crystal; symmetry; case; theory; remark; result; measured
orthorhombic Cu2NaNbS4; #40; -; r2SCAN; -; "frequency of the strongest IR mode 457 cm-1; IR intensity of the most intense mode 209 km/mol; IR intensity summed over all modes 1102 km/mol; highest infrared-active longitudinal optical mode frequency 471 cm-1"; -
monoclinic S5SeV2Zr; #8; -; r²SCAN+rVV10; -; "density ρ 3.974 g/cc; nearest-neighbor distance averaged over all atoms 2.390 Å; a-axis length 13.39 Å; cell length b 3.400 Å; lattice parameter c 8.350 Å; angle between the a and c axes of the conventional cell 108.1 degrees"; -
orthorhombic CdLiSr3; #63; -; r²SCAN+rVV10; -; "density ρ 3.31 g/cc; energy above the lowest-energy combination of other phases 14 meV/atom; cohesion energy 1.88 eV atom⁻¹; Fermi-level density of states 1.02 per eV per atom"; -
hexagonal Li8O6Ti; #185; -; r2SCAN; -; E_f -2.33 eV atom⁻¹; -
tetragonal Si2WZr2; #127; -; r2SCAN; -; "minimum Si–Si interatomic distance 2.42 Å; W–Si nearest-neighbor distance 2.64 Å; Zr–Si nearest-neighbor distance 2.66 Å"; -
Na2Ca3B5O8(SO4)2(OH)2Cl; C2/c; Ca vacancy, site 4e at 0 0.39 0.25; r²SCAN with HSE06 band edges; -; "(2-/-) CTL above the VBM 2.62 eV; (2-/-) CTL below the CBM 4.88 eV"; -
tetragonal O8SrTe3; #84; oxygen vacancy, Wyckoff 8k, (x, y, z) = (0.19, 0.59, 0.19), lowest defect E_f over the allowed chemical potential range; r²SCAN with HSE06 band edges; further charges may be stable; "charge-state +2 formation energy (E_F at the VB maximum) -2.03 eV; charge-state +1 formation energy (E_F at the VB maximum) -0.40 eV; charge-state 0 formation energy (E_F at the VB maximum) 0.84 eV"; -
27R-SiC; R3m; +1.5% uniaxial strain along [1-100]; r²SCAN0; -; calculated energy band gap 3.81 eV; unstrained SiC (4H, P63mc): band gap 3.28 eV
high quartz (O2Si); -; -; r²SCAN shifted to the HSE06 gap; -; "long-wavelength refractive index 1.49; electronic contribution to the dielectric constant 2.21; real part of the complex refractive index at 589 nm 1.50; long-wavelength refractive-index anisotropy 0.000; optical birefringence at 589 nm 0.000; reciprocal dispersive power 91"; "refractive index 1.54 (high (β) quartz, at 589 nm, mean index, high-temperature form), size of the birefringence 0.0076 (high quartz (α-quartz in the source's naming), high-temperature phase, stable above 575 C); O2Si (amorphous): electronic permittivity 2.25"
cubic SeTe3; #229; -; r²SCAN+rVV10; -; "second-order elastic constant C11 102 GPa; second-order elastic constant C12 42.0 GPa; second-order elastic constant C44 2.4 GPa"; -
cubic IrNbRhZn; #216; -; r2SCAN; -; "wavelength at the reflectance minimum 520 nm; minimum reflectance of the dip 45 %"; -
trigonal Cs2F6Hf; #164; -; r²SCAN+SOC; -; cell volume per atom 19.5 Å³ per atom; volume 19.65 Å³/atom (diffraction)
monoclinic As4FeRh; #10; -; r2SCAN; -; "electric field gradient (EFG) V_zz at iron nuclei 7.12 ×10²¹ V/m²; Fe-site field-gradient asymmetry parameter 0.94; electric field gradient (EFG) V_zz at rhodium nuclei 8.85 ×10²¹ V/m²; Rh-site field-gradient asymmetry parameter 0.82"; -
CaAgSb; P63mc; -; r²SCAN+rVV10 and r²SCAN; -; "electron Fröhlich coupling constant 0.405; conduction-band polaron binding energy 8.3 meV; electron-polaron mass m_pol 0.39 m₀; Frohlich coupling strength for holes 0.329; E_b (hole polaron) 6.8 meV; polaron-renormalized hole effective mass 0.35 m₀"; -
orthorhombic Al5CrRh6; #71; -; r2SCAN; -; net spin moment 0.00 Bohr magnetons per atom; -
rhombohedral Li3LuS3; #148; -; r2SCAN; -; "electric field gradient (EFG) V_zz at lithium nuclei -0.039 ×10²¹ V/m²; Li-site field-gradient asymmetry parameter 0.54; Li quadrupolar coupling magnitude 0.038 MHz; highest ν_NQR(Li) 0.020 MHz; electric field gradient (EFG) V_zz at lutetium nuclei -1.53 ×10²¹ V/m²; Lu-site field-gradient asymmetry parameter 0.00"; -